Reported measurements

composition, source, unit cell volume
"Gd2Zr2O7 (pyrochlore, Fd-3m, Z = 8)", measured, "1168 Å³, or 13.28 Å³ per atom"
"C3H9B3Cl9N3Si3 (R3c, hexagonal axes, 180 atoms per cell, diffraction)", measured, "3125 Å³, or 17.36 Å³ per atom"
"RbVBr3 (P63cm, Z = 6, diffraction)", measured, "879.1 Å³, or 29.30 Å³ per atom"
"DyNi2B2C (I4/mmm, 12 atoms per cell, 295 K, neutron diffraction)", measured, "131 Å³, or 10.92 Å³ per atom"
"CsSbS2 (P21/c, 16 atoms per cell, diffraction)", measured, "522.3 Å³, or 32.64 Å³ per atom"
"Rb6Si10O23 (Amm2, 78 atoms per cell, diffraction)", measured, "1227 Å³, or 15.73 Å³ per atom"
"CeCo2As2 (I4/mmm, 10 atoms per cell, 295 K, powder X-ray diffraction)", measured, "165.6 Å³, or 16.56 Å³ per atom"
"ZnF2 (C4 (rutile) type, P42/mnm, 6 atoms per cell)", measured, "70.47 Å³, or 11.75 Å³ per atom"